DFT results

[HSE06 hybrid DFT] WSi2N4 [No. 194]: calculated band gap = 2.59 eV
[r²SCAN+rVV10] CrAt3 [No. 193]: calculated band gap = 0.82 eV
[HSE06 hybrid DFT] Ba6WO6(O2)3 [No. 148]: calculated band gap = 4.06 eV
[DFT (PBEsol)] Al2BAs3 [I-4m2]: calculated band gap = 0.69 eV
[r²SCAN+rVV10] Lu2PBr2 [No. 164]: calculated band gap = 0.00 eV
[HSE06 hybrid DFT] TlSbSe2 [Amm2]: calculated band gap = 0.48 eV [expt.: TlSbSe2 (monoclinic, P21): band gap = 0.82 eV (single crystal)]
[DD-r²SCANH with spin-orbit coupling] Sr2ScO3F [P4/nmm]: calculated band gap = 6.71 eV [expt.: Sr2ScO3F (K2MgF4-type layered perovskite, I4/mmm): band gap = 5.38 eV (powder, diffuse reflectance spectroscopy)]
[HSE06 hybrid DFT] BaIn2Se4 [No. 97]: calculated band gap = 2.85 eV [expt.: BaIn2Se4 (Fddd): band gap = 2.62 eV (single crystal, 11 K, optical energy gap)]
[r²SCAN+rVV10] Tl3MoO4(HSeO3)·2H2O [No. 1]: calculated band gap = 3.53 eV
[HSE06 hybrid DFT] Tl2TeBr6 [No. 225]: calculated band gap = 2.35 eV [expt.: Tl2TeBr6 (P4/mnc): optical gap = 2.06 eV (optical)]
[r2SCAN meta-GGA] rhombohedral NaN3: calculated band gap = 4.50 eV
[GW (G0W0@PBE)] MgO [Fm-3m]: calculated band gap = 7.30 eV [expt.: band gap = 7.8 eV (magnesia)]